{"formula": "RbKPtH2", "sg": "R3m", "xc": "DFT-LDA", "energy of formation [eV/atom]": -0.3}
{"formula": "MgZn2BeS4", "sg": "#7", "xc": "r2SCAN meta-GGA", "energy of formation [eV/atom]": -1.2}
{"formula": "Mg3Cr2Si3O12", "sg": "Ia-3d", "xc": "r2SCAN+U", "energy of formation [eV/atom]": -2.9}
{"formula": "Cu5V2O9", "sg": "#187", "xc": "r2SCAN+U", "energy of formation [eV/atom]": -1.3}
{"formula": "Y2CoTi2N5", "sg": "#2", "xc": "r2SCAN meta-GGA", "energy of formation [eV/atom]": -1.5}
{"formula": "AlSi5B23", "sg": "#1", "xc": "r2SCAN+rVV10", "energy of formation [eV/atom]": 0.0}
{"formula": "Li3AlF6", "sg": "#12", "xc": "r2SCAN meta-GGA", "energy of formation [eV/atom]": -3.4, "observed": "Li3AlF6 (C2/c): formation enthalpy = -3384 kJ/mol (298 K, NIST-JANAF thermochemical tables)"}
{"formula": "Ag2CoSn", "sg": "#194", "xc": "HSE06 hybrid DFT", "remark": "doubtful", "energy of formation [eV/atom]": 0.2}
{"formula": "Ba2RhAuAs2", "sg": "#187", "xc": "r2SCAN+rVV10", "energy of formation [eV/atom]": -1.0}
{"formula": "Tl2NaIrF6", "sg": "#225", "xc": "DFT (PBEsol)", "energy of formation [eV/atom]": -1.8}
{"formula": "Ca2ScPd4Ge3", "sg": "P-4m2", "xc": "DFT (PBEsol)", "energy of formation [eV/atom]": -0.8}
{"formula": "Eu2VO4(CO3)", "sg": "#2", "xc": "r2SCAN meta-GGA", "energy of formation [eV/atom]": -2.8}